Simulation summary

- Hf2TiTe4 [C2/m, No. 12]: r2SCAN+rVV10 ΔE_hull 6 meV/atom, cohesive energy 4.94 eV/atom, N(E_F) 0.54 per eV per atom, Sommerfeld constant without mass enhancement 8.89 mJ/(mol K²), volumetric mass density 8.38 g cm⁻³, spin-orbit-corrected formation energy per atom -0.885 eV/atom
- SrCa2Se3 [P-3m1, No. 164]: PET-OMAD-S (machine-learned potential) standard entropy at 298.15 K 224.16 J/(mol K)
- V3Se4 [P6_3/m, No. 176], (0001) facet, 5.0 Å film: PBEsol+DMFT Sommerfeld coefficient 32.578 mJ/(mol K²)
- Nb2Ir3Co3 [P-6m2, No. 187]: PBEsol+DMFT Sommerfeld coefficient 20.440 mJ/(mol K²)
- YRhB4 [Pbam, No. 55]: r2SCAN constant-volume heat capacity (Cv, 50 K) 9.0 J/(mol K), constant-volume heat capacity (Cv, 100 K) 33.6 J/(mol K), constant-volume heat capacity (Cv, 200 K) 73.8 J/(mol K), constant-volume heat capacity (Cv, 298 K) 100.8 J/(mol K), constant-volume heat capacity (Cv, 600 K) 133.2 J/(mol K), constant-volume heat capacity (Cv, 1000 K) 143.4 J/(mol K)
- La2PtAuAl6 [P4mm, No. 99]: r2SCAN ΔE_hull 0.0 meV/atom, cohesive energy 4.68 eV/atom, N(E_F) 0.40 per eV per atom, Sommerfeld constant without mass enhancement 9.5 mJ/(mol K²), volumetric mass density 6.69 g cm⁻³, spin-orbit-corrected formation energy per atom -0.832 eV/atom
- Sc3NiGa2Al3 [P-62m, No. 189]: PBEsol+DMFT Sommerfeld coefficient 6.768 mJ/(mol K²)
- MgZn7O8 [P3m1]: r2SCAN phonon entropy at 50 K 26 J/(mol K), phonon entropy at 100 K 91 J/(mol K), phonon entropy at 200 K 224 J/(mol K), phonon entropy at 298 K 338 J/(mol K), phonon entropy at 600 K 582 J/(mol K), phonon entropy at 1000 K 778 J/(mol K)
- V5Pd [Cmmm, No. 65]: PBEsol+DMFT Sommerfeld coefficient 15.564 mJ/(mol K²)
- SrPdSn [P2_1/c, No. 14]: r2SCAN ΔE_hull 0.0 meV/atom, cohesive energy 3.86 eV/atom, N(E_F) 0.25 per eV per atom, Sommerfeld constant without mass enhancement 1.80 mJ/(mol K²), volumetric mass density 6.48 g cm⁻³, spin-orbit-corrected formation energy per atom -0.806 eV/atom
- Ca3ZrNb2N6 [C2/m, No. 12]: r2SCAN ΔE_hull 23 meV/atom, cohesive energy 5.96 eV/atom, N(E_F) 0.31 per eV per atom, Sommerfeld constant without mass enhancement 8.6 mJ/(mol K²), volumetric mass density 5.35 g cm⁻³
- YHf2ZrN4 [Imma, No. 74]: r2SCAN ΔE_hull 41 meV/atom, cohesive energy 7.15 eV/atom, N(E_F) 0.25 per eV per atom, Sommerfeld constant without mass enhancement 4.72 mJ/(mol K²), volumetric mass density 9.98 g cm⁻³, spin-orbit-corrected formation energy per atom -1.931 eV/atom
- Hf4TiAl3 [Fmmm, No. 69], +1.5% biaxial strain in the (001) plane: PBEsol+DMFT Sommerfeld coefficient 30.296 mJ/(mol K²)
- Y2NiCu [Amm2]: r2SCAN ΔE_hull 5 meV/atom, cohesive energy 4.51 eV/atom, N(E_F) 0.62 per eV per atom, Sommerfeld constant without mass enhancement 5.80 mJ/(mol K²), volumetric mass density 6.00 g cm⁻³
- ZrTiN2 [P-3m1, No. 164]: PBEsol+DMFT Sommerfeld coefficient 3.588 mJ/(mol K²)
- Rh2SbAs [Pmn2_1, No. 31]: r2SCAN ΔE_hull 35 meV/atom, cohesive energy 4.58 eV/atom, N(E_F) 0.39 per eV per atom, Sommerfeld constant without mass enhancement 3.64 mJ/(mol K²), volumetric mass density 9.77 g cm⁻³, spin-orbit-corrected formation energy per atom -0.497 eV/atom
- LuCoGa5 [P4/mmm, No. 123], -1.6% uniaxial strain along [110]: PBEsol+DMFT Sommerfeld coefficient 4.648 mJ/(mol K²) [experimental value: LuCoGa5 (P4/mmm): Sommerfeld coefficient = 5.999 mJ/(mol K²) (roughly, on a single crystal)]
- RhGe2 [I4/mcm, No. 140]: r2SCAN ΔE_hull 123 meV/atom, cohesive energy 4.65 eV/atom, N(E_F) 0.35 per eV per atom, Sommerfeld constant without mass enhancement 2.49 mJ/(mol K²), volumetric mass density 8.76 g cm⁻³
- Sc2Ti4O9 [Cc, No. 9]: r2SCAN+U constant-volume heat capacity (Cv, 50 K) 20 J/(mol K), constant-volume heat capacity (Cv, 100 K) 88 J/(mol K), constant-volume heat capacity (Cv, 200 K) 219 J/(mol K), constant-volume heat capacity (Cv, 298 K) 285 J/(mol K), constant-volume heat capacity (Cv, 600 K) 348 J/(mol K), constant-volume heat capacity (Cv, 1000 K) 364 J/(mol K)
- ScTi2PtN [I4/mcm, No. 140]: PBEsol+DMFT Sommerfeld coefficient 5.170 mJ/(mol K²)
- a-Zr0.4Cu0.35Al0.15Ni0.1: r2SCAN (remark: a learned potential made the glass) N(E_F) 0.69 per eV per atom, unrenormalised electronic heat capacity coefficient 1.9 ×10⁻⁴ k_B/K per atom
- GeVTe3 [P-1, No. 2]: r2SCAN+rVV10 ΔE_hull 44 meV/atom, cohesive energy 3.61 eV/atom, N(E_F) 0.09 per eV per atom, Sommerfeld constant without mass enhancement 1.10 mJ/(mol K²), volumetric mass density 5.97 g cm⁻³, spin-orbit-corrected formation energy per atom -0.306 eV/atom
- CaAl2Se2S2 [Cccm]: r2SCAN constant-volume heat capacity (Cv, 50 K) 43.4 J/(mol K), constant-volume heat capacity (Cv, 100 K) 92.4 J/(mol K), constant-volume heat capacity (Cv, 200 K) 137.9 J/(mol K), constant-volume heat capacity (Cv, 298 K) 155.4 J/(mol K), constant-volume heat capacity (Cv, 600 K) 169.4 J/(mol K), constant-volume heat capacity (Cv, 1000 K) 172.9 J/(mol K)
- NiZrF6 [R-3, No. 148]: r2SCAN+U constant-volume heat capacity (Cv, 50 K) 34.4 J/(mol K), constant-volume heat capacity (Cv, 100 K) 86.4 J/(mol K), constant-volume heat capacity (Cv, 200 K) 142.4 J/(mol K), constant-volume heat capacity (Cv, 298 K) 167.2 J/(mol K), constant-volume heat capacity (Cv, 600 K) 190.4 J/(mol K), constant-volume heat capacity (Cv, 1000 K) 196.0 J/(mol K)
- Ag6Al [I4/mmm]: r2SCAN ΔE_hull 32 meV/atom, cohesive energy 2.99 eV/atom, N(E_F) 0.27 per eV per atom, Sommerfeld constant without mass enhancement 4.41 mJ/(mol K²), volumetric mass density 9.43 g cm⁻³
- Co3Ag2Cu2 [C2/m]: PBEsol+DMFT Sommerfeld coefficient 83.09 mJ/(mol K²)
- antiperovskite Mn3InN [Pm-3m]: r2SCAN ΔE_hull 0.0 meV/atom, cohesive energy 3.71 eV/atom, N(E_F) 0.52 per eV per atom, Sommerfeld constant without mass enhancement 6.15 mJ/(mol K²), volumetric mass density 7.09 g cm⁻³
- Y2Pd2Ga [Immm]: r2SCAN ΔE_hull 37 meV/atom, cohesive energy 4.75 eV/atom, N(E_F) 0.53 per eV per atom, Sommerfeld constant without mass enhancement 6.25 mJ/(mol K²), volumetric mass density 7.40 g cm⁻³
- a-W–Al (70 at.% W and 30 at.% Al): r2SCAN (remark: a learned potential made the glass; some cells are partly ordered) N(E_F) 0.52 per eV per atom, unrenormalised electronic heat capacity coefficient 1.4 ×10⁻⁴ k_B/K per atom
- Mo2RhPt [Cmmm]: PBEsol+DMFT Sommerfeld coefficient 7.660 mJ/(mol K²)
- ZrCoBC [P4/nmm], (100) surface, 5.0 Å film: PBEsol+DMFT Sommerfeld coefficient 10.112 mJ/(mol K²)
- Zr4RuAlC2 [P-6m2, No. 187], at 4 GPa: PBEsol+DMFT Sommerfeld coefficient 11.800 mJ/(mol K²)